First-principles data

According to HSEsol+SOC, Ca4Au4AsP3 in Imm2, No. 44 has a theoretical band gap of 0.00 eV.
According to r2SCAN, strontium metaphosphate (SrP2O6) in P2_1/c, No. 14 has a gap slope with pressure of 68.7 meV/GPa, a theoretical gap slope with log volume of -3.37 eV, a theoretical least direct gap slope with log volume of -3.30 eV and a hydrostatic bulk modulus of 49.0 GPa.
According to HSE06, a N_{O} center in rutile tin(IV) oxide (remark: N_O(+5) can rearrange into a lower defect; N_O(+5) may not be converged; the host may rearrange around N_O(+5)) has a net spin moment (charge +5) of 0 μB.
According to r2SCAN+rVV10, CdTe in Pbca has a volume of 34.9 Å³/atom. Experiment gives CdTe (F-43m) a volume of 34.01 Å³/atom (diffraction).
According to r2SCAN+rVV10, lead monosulfide (PbS) in Pnma, No. 62 has a volume of 26.2 Å³/atom. When PbS (Fm-3m) is measured, the volume is 26.06 Å³/atom (250 K, diffraction).
According to r2SCAN+rVV10, LiTlY2Cl8 in P2/m, No. 10 has an electron mass (along b) of 0.80 m_e and an electron mass (at 14° from [10−1]) of 9.8 m_e.
At the r2SCAN level, the Ti2VPd (102) surface in P4/mmm, No. 123 shows a surface energy of 2.06 J/m2.
At the rev-vdW-DF2 level, silicon monoselenide (SiSe) in Cmc2_1, No. 36 shows a volume of 24.3 Å³/atom.
According to r2SCAN, Y2MnCoSi2 in P-4m2, No. 115 has a Curie temperature of 488 K, a mean field temperature of 758 K, a Curie Weiss temperature of 97 K and a magnon bandwidth of 499 meV.
At the r2SCAN level, ScAgCd2 in Fm-3m, No. 225 (+0.8% equibiaxial strain in (111)) shows a density of states within about 0.2 eV of the Fermi level of 0.432 states/eV per atom, a mean Fermi velocity of 5.872 10⁵ m/s, an energy relative to the unstrained cell of 1.317 meV/atom and a mean in-plane stress, positive in tension of 1.347 GPa.
According to r2SCAN, Rb3Cu8S6 in C2/m has an elastic constant (C11) of 70.7 GPa, an elastic constant (C12) of 28.0 GPa, an elastic constant (C13) of 29.1 GPa, an elastic constant (C22) of 94.7 GPa, an elastic constant (C23) of 26.3 GPa and an elastic constant (C33) of 78.9 GPa.
According to r2SCAN, SrWN3 in P1, No. 1 has a bulk modulus of 114 GPa.
At the r2SCAN level, CaMgAg4Zn2 in R-3m, No. 166 shows an interband ε2 (0.5 eV) of 75, an interband ε2 (0.75 eV) of 35, an interband ε2 (1 eV) of 32, an interband ε2 (1.25 eV) of 21, an interband ε2 (1.5 eV) of 17 and an interband ε2 (2 eV) of 5.1.
According to r2SCAN+U+rVV10, NiBrCl in Pmn2_1, No. 31 has an energy above hull of 5 meV/atom and a density of 4.40 g/cm³.
According to r2SCAN + SOC, pyrochlore bismuth platinate (remark: The undoped crystal's own electrons and holes change the coefficient by 10 μV/K or more up to 10¹⁸ per cm³ at 600 K and up to 10¹⁹ at 900 K, and the second set's often at heavier doping and lower temperature too. Those values hang on the gap, and on giving electrons and holes the same relaxation time. r2SCAN usually makes a gap too narrow. HSE06 gives these bands a gap of 1.83 eV) has a undoped carriers of each sign (600 K) of 2.5e+17 per cm³ and a undoped carriers of each sign (900 K) of 5.6e+18 per cm³.
According to revTPSS, 1T-iron diiodide has a spin moment of Fe of 3.42 μB. As measured, it has an ordered moment of 3.7 μB (CdI2 type, for Fe).
According to r2SCAN with HSE06 band edges, Ag on Hg's site in AgCuHgGeS4 in I-4 (in the growth that favours it most) has a formation energy with Fermi level at valence band top (charge 0) of 0.85 eV and a formation energy with Fermi level at valence band top (charge -1) of 0.90 eV.
According to r2SCAN, HfZn3 in Cmcm, No. 63 has an energy of formation of -0.24 eV/atom.
At the r2SCAN level, ZnScAlO4 in Imma, No. 74 shows an energy above hull of 72 meV/atom, a cohesive energy of 5.91 eV/atom and a density of 4.49 g/cm³.
According to HSE06 + SOC, mobile electrons in CaAg2F8 in I422, No. 97 has a Seebeck coefficient at 300 K (doping 1e+18 per cm³) of -705 μV/K, a Seebeck coefficient at 300 K (doping 1e+19 per cm³) of -507 μV/K, a Seebeck coefficient at 300 K (doping 1e+20 per cm³) of -312 μV/K and a Seebeck coefficient at 300 K (doping 1e+21 per cm³) of -136 μV/K.
At the r2SCAN level, Y2ScZn in Imm2, No. 44 shows an electrons per atom (filled shells, Y 4d) of 2.3, a band centre from the Fermi level (filled shells, Y 4d) of -1.09 eV, an electrons per atom (filled shells, Sc 3d) of 1.9, a band centre from the Fermi level (filled shells, Sc 3d) of -0.84 eV, an electrons per atom (filled shells, Zn 3d) of 9.9 and a band centre from the Fermi level (filled shells, Zn 3d) of -7.07 eV.
According to HSE06+D3, a 2D form of Sc2CF2 in R-3m, No. 166 (2 ML) has a cleavage energy of 0.27 J/m2.
At the r2SCAN level, MgZrZn10 in Pmmm, No. 47 shows a states at the Fermi level of 0.26 per eV per atom.
According to PBEsol, HfZr3C4 in Pm-3m, No. 221 has an energy of formation of -0.94 eV/atom.